DFT results

With r²SCAN, we obtain for Y4Ru3Pd [P4/mmm] a mean atomic volume of 20.0 Å3/atom.

With r2SCAN+D3(BJ)-ATM, we obtain for Cd5MgS4TeSe [Pm] a conduction-band effective mass of 0.15 m₀.

With HSE06, we obtain for an oxygen antisite on the nitrogen site next to a hydrogen interstitial defect (O_N–H_i) in sinoite (Si2N2O) (remark: O_N–H_i(+2) is lower with its parts further apart) an E_bind (positive if bound) for O_N^{+} + H_i^{+} → (O_N–H_i)^{2+} of -1.05 eV.

With PBEsol, we obtain for Mg2Zn2STe3 [Pmm2] a lowest q = 0 optical phonon frequency ν_opt (minus sign if imaginary) of 43.84 cm-1.

With r2SCAN+rVV10, we obtain for ZnBr2 [I41/acd] a bulk modulus B of 14 GPa.

Calculations on Lu5Ru2O12 [C2/m] with r²SCAN yield a net magnetic moment μ of 0.00 μ_B/atom.

Calculations on p-type transport in trirutile ZnSb2O6 with r2SCAN + SOC yield a thermoelectric power at 900 K and a carrier density of 1e+18 cm⁻³ of 833 uV/K, a thermoelectric power at 900 K and a carrier density of 1e+19 cm⁻³ of 635 uV/K, a thermoelectric power at 900 K and a carrier density of 1e+20 cm⁻³ of 437 uV/K and a thermoelectric power at 900 K and a carrier density of 1e+21 cm⁻³ of 238 uV/K.

Calculations on C20H18 [C2] (biaxially strained by +2.4% in the (001) plane) with rVV10 yield a harmonic mean of the directional hole effective masses of 3.188 m₀, an energy relative to the unstrained structure of 0.329 meV per atom and a mean in-plane normal stress in the tension-positive convention of 0.244 GPa.

Calculations on SrCu2Zn [R-3m] with r²SCAN (remark: metallic, and in good metals electrons carry most of the heat) yield an electron thermal conductivity ke at 300 K (WF law) of 68 W/m·K, a B/G of 2.37, a speed of sound (longitudinal) of 3.97 km/s, a shear wave velocity of 2.06 km/s, a vm of 2.31 km/s, a Debye temperature of 251 K and a theoretical minimum κL of 0.60 W/m·K.

Calculations on a fluorine interstitial defect (F_i) in baddeleyite (ZrO2) with HSE06 (remark: F_i can rearrange into a lower defect; shallow levels aren't counted) yield a minimum stable charge of -1 e.

Calculations on NaPbCrCl6 [P-31c] with HSE06 yield a computed band gap of 3.25 eV.

Calculations on ordered Rb0.5K0.5BH4 [R-3m] with r²SCAN yield a specific isochoric heat capacity cv at T = 298 K of 0.936 J g⁻¹ K⁻¹.

With r²SCAN, we obtain for La2ScGaO6 [P21/c] a bulk modulus B of 174 GPa.

Calculations on Hg [Fm-3m] with r2SCAN+rVV10 yield a mass per unit volume of 13.50 g/cm³, a cohesive energy of 0.73 eV per atom and a DOS at EF of 0.338 per eV per atom. Experimentally, Hg (solid, R-3m) has a density of 14.193 g/cm³ (234.35 K) and a cohesive energy of 68 kJ/mol, or 0.705 eV per atom.

With r²SCAN, we obtain for Sr2Pt3Zn4Al [P-4m2] a reflectance at 450 nm of 53 %, a reflectance at 550 nm of 61 %, a reflectance at 633 nm of 66 % and a reflectance at 650 nm of 66 %.

With r²SCAN, we obtain for AcRuAsH [P4/nmm] a plasma frequency ωp of 3.13 eV, an rms band velocity at the Fermi level of 3.99 ×10⁵ m/s, a ρ·λ of 20.8 ×10⁻¹⁶ Ω m², a min. plasma freq. of 3.05 eV, a largest principal value of ωp of 3.28 eV and a ρ × λ (best axis) of 20.6 ×10⁻¹⁶ Ω m².

With r²SCAN, we obtain for MnRu3Ga2 [Cmmm] an E_form of -0.32 eV per atom.

With r2SCAN with HSE06's shift, we obtain for amorphous La36Ti35Al29 oxide (remark: a learned potential made the glass) a computed optical gap E_opt from Tauc extrapolation of 4.560 eV and a refractive index at 633 nm of 2.042.

With PBEsol, we obtain for YScAlN3 [P3m1] (-0.8% uniaxial strain parallel to [1-100]) an energy relative to the unstrained structure of 0.709 meV per atom and a tension-positive uniaxial stress of -2.402 GPa.

With r2SCAN with HSE06 band edges, we obtain for a germanium antisite on the nitrogen site (Ge_N) in Sr5Ge2N6 [C2/c] (8f site at (0.22, 0.07, 0.44)) (remark: further charges may be stable) a trap level Et − Ev (3+/0) of 0.80 eV, a trap depth Ec − Et (3+/0) of 1.71 eV, a trap level Et − Ev (0/-) of 1.65 eV and a trap depth Ec − Et (0/-) of 0.85 eV.

Calculations on Ag3CrS4 [Pmn21] with r²SCAN yield an EFG tensor eigenvalue Vzz for Cr of -0.33 ×10²¹ V/m², an EFG asymmetry parameter η at the Cr site of 0.57, a magnitude of CQ(Cr) of 1.21 MHz and a highest-frequency Cr NQR line of 0.638 MHz.

Calculations on Y4GaGe3 [Pmm2] with r²SCAN yield a plasma energy ħω_p of 3.5 eV, an rms Fermi velocity √⟨v_F²⟩ of 0.46 ×10⁶ m/s, a Fermi-level density of states g(EF) summed over spin of 0.52 per eV per atom, an electron-phonon coupling strength of 0.31, a transport electron-phonon coupling constant of 0.36 and a phonon energy at which the cumulative transport electron-phonon coupling reaches half its total of 17 meV.

Calculations on Mg3Nb6O11 [P-3m1] with HSE06 yield a mean atomic volume of 11.7 Å3/atom. Experimentally, Mg3Nb6O11 (P-3m1) has a volume of 11.80 Å³/atom (diffraction).

With r2SCAN+U, we obtain for rhombohedral Fe2(SO4)3 a frequency of the highest phonon mode of 1269 cm-1, a maximum longitudinal phonon frequency at the Gamma point of 1263 cm-1, an average phonon frequency of 512 cm-1, a Debye temperature from the mean phonon frequency of 982 K, a maximum phonon gap of 387 cm-1 and an E_ZPE of 95.2 meV per atom.